DFT results

At the r2SCAN+rVV10 level, Cs3AcPu2Se6 (C2/m, monoclinic) shows a V/N of 35 Å^3/atom.
According to DFT-r2SCAN, CrZn6 (Fm-3m) has a V/N of 15 Å^3/atom.
According to DFT-r2SCAN, TiCu2P (I4_1/amd, tetragonal) has a V/N of 13 Å^3/atom.
At the DFT-r2SCAN level, Ag8VS6 (Pmn2_1, orthorhombic) shows a V/N of 20 Å^3/atom.
In experiments on NiS2 (Pa-3), the volume is 15.33 Å³/atom (diffraction). According to DFT-r2SCAN, pyrite-type NiS2 (Pa-3) has a V/N of 15 Å^3/atom.
At the DFT-HSE06 level, CaZn2Ti2Ta2O12 (R-3) shows a V/N of 12 Å^3/atom.
Experiment gives OsSi (P213) a volume of 13.22 Å³/atom (diffraction). According to DFT (LDA), FeSi-type OsSi (P213) has a V/N of 13 Å^3/atom.
At the DFT-r2SCAN level, Rh3Zn8 (C2/m) shows a V/N of 14 Å^3/atom.
According to DFT-r2SCAN, HfTaMnFe (P4mm) has a V/N of 15 Å^3/atom.
At the r2SCANh level, K2Ti2S5 (C2/c, monoclinic) shows a V/N of 24 Å^3/atom.
According to DFT-PBEsol, V5Mo3 (Cmmm, orthorhombic) has a V/N of 14 Å^3/atom.
At the DFT-PBEsol level, Pd2Pt6Si (Immm, orthorhombic) shows a V/N of 15 Å^3/atom.
At the DFT-PBEsol level, TaNb2Si6 (P1, triclinic) shows a V/N of 14 Å^3/atom.
Measurements on Na2WO4 (Fd-3m) find a volume of 13.59 Å³/atom (298 K, diffraction). At the r2SCAN+U level, spinel Na2WO4 shows a V/N of 13 Å^3/atom.
According to PET-OMAD-S+D3(BJ) (machine-learned potential), Bi2S2Te (C2/m, monoclinic) has a V/N of 26 Å^3/atom.
According to DFT-r2SCAN, La4InGe (C2/c, monoclinic) has a V/N of 33 Å^3/atom.
According to DFT-r2SCAN, Ni3CuZn4 (I4/mmm) has a V/N of 12 Å^3/atom.
At the DFT-r2SCAN level, LaAl4AgS8 (R3m) shows a V/N of 21 Å^3/atom.
According to r2SCAN+U, CuPd2F6 (P4_2/mnm, tetragonal) has a V/N of 13 Å^3/atom.
At the PET-OMat-S (machine-learned potential) level, Sc8Sn4TeSe3 (R-3m, rhombohedral) shows a V/N of 24 Å^3/atom.
According to r2SCAN+U, a disordered solid solution of Ca0.875Gd0.125TiO3 (Pnma, orthorhombic) has a V/N of 11 Å^3/atom.
At the r2SCAN+U level, TiTaO4 (P2_1/c, monoclinic) shows a V/N of 13 Å^3/atom.
According to DFT-r2SCAN, Al4GeS7 (Pmn2_1, orthorhombic) has a V/N of 24 Å^3/atom.
Experiment gives YbHg2 (P-3m1) a volume of 24.45 Å³/atom (diffraction). At the PET-OMat-S (machine-learned potential) level, YbHg2 (P6/mmm, hexagonal) shows a V/N of 24 Å^3/atom.
According to MACE-MPA-0 (machine-learned potential), La2Ir3NiAs2P2 (P2, monoclinic) (2:2 superlattice) has a V/N of 18 Å^3/atom.
At the r2SCAN+U level, YNiNbO5 (C2/m, monoclinic) shows a V/N of 12 Å^3/atom.
At the MACE-MPA-0 (machine-learned potential) level, SrAlB2O6 (R-3, rhombohedral) (at 8 GPa) (remark: doubtful: it relaxed to a cell whose proportions differ from the given one's by over 8%) shows a V/N of 11 Å^3/atom.
According to r2SCAN+U, Fr4CdNi3F12 (R-3m) has a V/N of 17 Å^3/atom.
According to DFT-PBEsol, Hf2ZrTiSi4 (Pm, monoclinic) (-4.5% uniaxial deformation along [100]) has a V/N of 16 Å^3/atom.
Experiment gives ZnTa2O6 (Pbcn) a volume of 11.32 Å³/atom (diffraction). At the DFT-r2SCAN level, ZnTa2O6 (C2/m, monoclinic) shows a V/N of 12 Å^3/atom.
According to r2SCAN+rVV10, Ba2CaH6 (Pnma, orthorhombic) has a V/N of 16 Å^3/atom.
According to DFT-r2SCAN, Ga4As3P (P-43m) has a V/N of 22 Å^3/atom.